First-principles data

r²SCAN run on SnPr2S5 (Pbam, No. 55) finished: vib. entropy (50 K) = 26.4 J/(mol K), vib. entropy (100 K) = 83.2 J/(mol K), vib. entropy (200 K) = 183.2 J/(mol K), vib. entropy (298 K) = 254.4 J/(mol K), vib. entropy (600 K) = 388.0 J/(mol K), vib. entropy (1000 K) = 488.8 J/(mol K)
r²SCAN run on Na2GeTeO6 (P-31c) finished: vib. entropy (50 K) = 9 J/(mol K), vib. entropy (100 K) = 38 J/(mol K), vib. entropy (200 K) = 111 J/(mol K), vib. entropy (298 K) = 176 J/(mol K), vib. entropy (600 K) = 323 J/(mol K), vib. entropy (1000 K) = 444 J/(mol K)
r²SCAN run on Nb2O3 (R-3, No. 148) finished: vib. entropy (50 K) = 3.0 J/(mol K), vib. entropy (100 K) = 16.0 J/(mol K), vib. entropy (200 K) = 52.5 J/(mol K), vib. entropy (298 K) = 87.0 J/(mol K), vib. entropy (600 K) = 162.5 J/(mol K), vib. entropy (1000 K) = 223.0 J/(mol K)
r²SCAN run on CuLa3O2S3 (Pnma, No. 62) finished: vib. entropy (50 K) = 25.2 J/(mol K), vib. entropy (100 K) = 84.6 J/(mol K), vib. entropy (200 K) = 191.7 J/(mol K), vib. entropy (298 K) = 269.1 J/(mol K), vib. entropy (600 K) = 417.6 J/(mol K), vib. entropy (1000 K) = 530.1 J/(mol K)
r²SCAN run on TaIrO4 (I4_1md, No. 109) finished: vib. entropy (50 K) = 7.2 J/(mol K), vib. entropy (100 K) = 27.6 J/(mol K), vib. entropy (200 K) = 72.0 J/(mol K), vib. entropy (298 K) = 111.0 J/(mol K), vib. entropy (600 K) = 198.6 J/(mol K), vib. entropy (1000 K) = 270.6 J/(mol K)
r²SCAN run on Pt2Ta (Cmcm, No. 63) finished: vib. entropy (50 K) = 18.0 J/(mol K), vib. entropy (100 K) = 51.0 J/(mol K), vib. entropy (200 K) = 96.3 J/(mol K), vib. entropy (298 K) = 125.1 J/(mol K), vib. entropy (600 K) = 176.7 J/(mol K), vib. entropy (1000 K) = 214.5 J/(mol K)
r²SCAN run on Al4BaS7 (Pmn2_1, No. 31) finished: vib. entropy (50 K) = 40 J/(mol K), vib. entropy (100 K) = 108 J/(mol K), vib. entropy (200 K) = 230 J/(mol K), vib. entropy (298 K) = 325 J/(mol K), vib. entropy (600 K) = 516 J/(mol K), vib. entropy (1000 K) = 665 J/(mol K)
r²SCAN run on AlGeO3 (P-31m, No. 162) finished: vib. entropy (50 K) = 2.0 J/(mol K), vib. entropy (100 K) = 11.0 J/(mol K), vib. entropy (200 K) = 38.5 J/(mol K), vib. entropy (298 K) = 67.0 J/(mol K), vib. entropy (600 K) = 137.0 J/(mol K), vib. entropy (1000 K) = 196.0 J/(mol K)
r²SCAN run on AsPO5 (P2_12_12_1, No. 19) finished: vib. entropy (50 K) = 2.8 J/(mol K), vib. entropy (100 K) = 15.4 J/(mol K), vib. entropy (200 K) = 51.8 J/(mol K), vib. entropy (298 K) = 88.2 J/(mol K), vib. entropy (600 K) = 179.2 J/(mol K), vib. entropy (1000 K) = 259.7 J/(mol K)
r2SCAN+rVV10 run on AlIn2AsSe3 (Cm, No. 8) finished: vib. entropy (50 K) = 43.4 J/(mol K), vib. entropy (100 K) = 104.3 J/(mol K), vib. entropy (200 K) = 196.7 J/(mol K), vib. entropy (298 K) = 259.7 J/(mol K), vib. entropy (600 K) = 377.3 J/(mol K), vib. entropy (1000 K) = 465.5 J/(mol K)
r²SCAN run on InRhCa (Pnma, No. 62) finished: vib. entropy (50 K) = 15.0 J/(mol K), vib. entropy (100 K) = 45.0 J/(mol K), vib. entropy (200 K) = 89.1 J/(mol K), vib. entropy (298 K) = 117.6 J/(mol K), vib. entropy (600 K) = 168.9 J/(mol K), vib. entropy (1000 K) = 206.7 J/(mol K)
r2SCAN+U run on FrNbV2O8 (P-3m1) finished: vib. entropy (50 K) = 48 J/(mol K), vib. entropy (100 K) = 108 J/(mol K), vib. entropy (200 K) = 214 J/(mol K), vib. entropy (298 K) = 298 J/(mol K), vib. entropy (600 K) = 474 J/(mol K), vib. entropy (1000 K) = 618 J/(mol K)
r²SCAN run on Sn2IrCa (Cmcm, No. 63) finished: vib. entropy (50 K) = 18.8 J/(mol K), vib. entropy (100 K) = 58.0 J/(mol K), vib. entropy (200 K) = 116.4 J/(mol K), vib. entropy (298 K) = 154.0 J/(mol K), vib. entropy (600 K) = 222.4 J/(mol K), vib. entropy (1000 K) = 273.2 J/(mol K)
r²SCAN run on Ca2Hf3S8 (C2/m) finished: vib. entropy (50 K) = 43 J/(mol K), vib. entropy (100 K) = 129 J/(mol K), vib. entropy (200 K) = 285 J/(mol K), vib. entropy (298 K) = 396 J/(mol K), vib. entropy (600 K) = 612 J/(mol K), vib. entropy (1000 K) = 776 J/(mol K)
r²SCAN run on DyBi2O4Br (P4/mmm) finished: vib. entropy (50 K) = 28.8 J/(mol K), vib. entropy (100 K) = 80.8 J/(mol K), vib. entropy (200 K) = 164.8 J/(mol K), vib. entropy (298 K) = 228.8 J/(mol K), vib. entropy (600 K) = 356.8 J/(mol K), vib. entropy (1000 K) = 456.0 J/(mol K)
r²SCAN run on Ca2YW2O12As (I4_1/a, No. 88) finished: vib. entropy (50 K) = 25 J/(mol K), vib. entropy (100 K) = 88 J/(mol K), vib. entropy (200 K) = 230 J/(mol K), vib. entropy (298 K) = 349 J/(mol K), vib. entropy (600 K) = 612 J/(mol K), vib. entropy (1000 K) = 828 J/(mol K)
r2SCAN+U run on TaZr2MnO8 (C2/m, No. 12) finished: vib. entropy (50 K) = 14 J/(mol K), vib. entropy (100 K) = 54 J/(mol K), vib. entropy (200 K) = 148 J/(mol K), vib. entropy (298 K) = 230 J/(mol K), vib. entropy (600 K) = 410 J/(mol K), vib. entropy (1000 K) = 557 J/(mol K)
r²SCAN run on ε1-Cu3Ge (Pmmn, No. 59) finished: vib. entropy (50 K) = 13.6 J/(mol K), vib. entropy (100 K) = 48.8 J/(mol K), vib. entropy (200 K) = 105.6 J/(mol K), vib. entropy (298 K) = 142.8 J/(mol K), vib. entropy (600 K) = 210.8 J/(mol K), vib. entropy (1000 K) = 261.6 J/(mol K)
r²SCAN run on full-Heusler SnTiRu2 finished: vib. entropy (50 K) = 5.6 J/(mol K), vib. entropy (100 K) = 29.6 J/(mol K), vib. entropy (200 K) = 78.8 J/(mol K), vib. entropy (298 K) = 114.4 J/(mol K), vib. entropy (600 K) = 181.2 J/(mol K), vib. entropy (1000 K) = 231.6 J/(mol K)
r2SCAN+rVV10 run on Ba6PtS5 (C2/m) finished: vib. entropy (50 K) = 79 J/(mol K), vib. entropy (100 K) = 206 J/(mol K), vib. entropy (200 K) = 384 J/(mol K), vib. entropy (298 K) = 498 J/(mol K), vib. entropy (600 K) = 703 J/(mol K), vib. entropy (1000 K) = 856 J/(mol K)
r²SCAN run on fluorite-type NbH2 finished: vib. entropy (50 K) = 2.4 J/(mol K), vib. entropy (100 K) = 10.5 J/(mol K), vib. entropy (200 K) = 24.3 J/(mol K), vib. entropy (298 K) = 34.5 J/(mol K), vib. entropy (600 K) = 61.2 J/(mol K), vib. entropy (1000 K) = 90.6 J/(mol K)
r2SCAN+rVV10 run on PbSb2Te4 (R-3m, No. 166) finished: vib. entropy (50 K) = 72.8 J/(mol K), vib. entropy (100 K) = 166.6 J/(mol K), vib. entropy (200 K) = 279.3 J/(mol K), vib. entropy (298 K) = 347.2 J/(mol K), vib. entropy (600 K) = 468.3 J/(mol K), vib. entropy (1000 K) = 557.2 J/(mol K)
r²SCAN run on NbO2 (P21/c) finished: vib. entropy (50 K) = 2.1 J/(mol K), vib. entropy (100 K) = 10.5 J/(mol K), vib. entropy (200 K) = 33.3 J/(mol K), vib. entropy (298 K) = 53.4 J/(mol K), vib. entropy (600 K) = 98.4 J/(mol K), vib. entropy (1000 K) = 134.7 J/(mol K) [expt.: NbO2 (I41/a): standard entropy 54.55 J/(mol K) (298 K)]
r2SCAN+rVV10 run on half-Heusler CdLiSb finished: vib. entropy (50 K) = 18.6 J/(mol K), vib. entropy (100 K) = 45.9 J/(mol K), vib. entropy (200 K) = 87.6 J/(mol K), vib. entropy (298 K) = 114.9 J/(mol K), vib. entropy (600 K) = 165.9 J/(mol K), vib. entropy (1000 K) = 203.7 J/(mol K)
r²SCAN run on Al3Fe3Mn2 (Immm, No. 71) finished: vib. entropy (50 K) = 8.8 J/(mol K), vib. entropy (100 K) = 45.6 J/(mol K), vib. entropy (200 K) = 133.6 J/(mol K), vib. entropy (298 K) = 200.8 J/(mol K), vib. entropy (600 K) = 332.0 J/(mol K), vib. entropy (1000 K) = 432.0 J/(mol K)
r2SCAN+U run on ZrCrO4 (P2/c, No. 13) finished: vib. entropy (50 K) = 3.0 J/(mol K), vib. entropy (100 K) = 16.2 J/(mol K), vib. entropy (200 K) = 55.8 J/(mol K), vib. entropy (298 K) = 94.2 J/(mol K), vib. entropy (600 K) = 182.4 J/(mol K), vib. entropy (1000 K) = 254.4 J/(mol K)
r²SCAN run on Li2SiO3 (Cmc2_1, No. 36) finished: vib. entropy (50 K) = 1.8 J/(mol K), vib. entropy (100 K) = 12.0 J/(mol K), vib. entropy (200 K) = 45.0 J/(mol K), vib. entropy (298 K) = 78.0 J/(mol K), vib. entropy (600 K) = 159.6 J/(mol K), vib. entropy (1000 K) = 229.2 J/(mol K) [expt.: standard entropy 79.8 J/(mol K) (298.15 K, evaluated compilation)]
r²SCAN run on Sm2Be2GeO7 (P-421m) finished: vib. entropy (50 K) = 11 J/(mol K), vib. entropy (100 K) = 44 J/(mol K), vib. entropy (200 K) = 124 J/(mol K), vib. entropy (298 K) = 197 J/(mol K), vib. entropy (600 K) = 365 J/(mol K), vib. entropy (1000 K) = 506 J/(mol K)
r2SCAN+U run on NiAs2O6 (P-31m, No. 162) finished: vib. entropy (50 K) = 3.6 J/(mol K), vib. entropy (100 K) = 22.5 J/(mol K), vib. entropy (200 K) = 73.8 J/(mol K), vib. entropy (298 K) = 126.0 J/(mol K), vib. entropy (600 K) = 252.0 J/(mol K), vib. entropy (1000 K) = 358.2 J/(mol K)
r²SCAN run on Cu2SrGe2 (I4/mmm, No. 139) finished: vib. entropy (50 K) = 21.0 J/(mol K), vib. entropy (100 K) = 67.5 J/(mol K), vib. entropy (200 K) = 139.0 J/(mol K), vib. entropy (298 K) = 185.5 J/(mol K), vib. entropy (600 K) = 271.0 J/(mol K), vib. entropy (1000 K) = 334.0 J/(mol K)
r²SCAN run on AgCu4As3O12 (C2/c, No. 15) finished: vib. entropy (50 K) = 42 J/(mol K), vib. entropy (100 K) = 130 J/(mol K), vib. entropy (200 K) = 298 J/(mol K), vib. entropy (298 K) = 434 J/(mol K), vib. entropy (600 K) = 730 J/(mol K), vib. entropy (1000 K) = 970 J/(mol K)
r²SCAN run on Al3RuSc4 (P4/mmm, No. 123) finished: vib. entropy (50 K) = 12.8 J/(mol K), vib. entropy (100 K) = 56.0 J/(mol K), vib. entropy (200 K) = 148.0 J/(mol K), vib. entropy (298 K) = 216.8 J/(mol K), vib. entropy (600 K) = 349.6 J/(mol K), vib. entropy (1000 K) = 449.6 J/(mol K)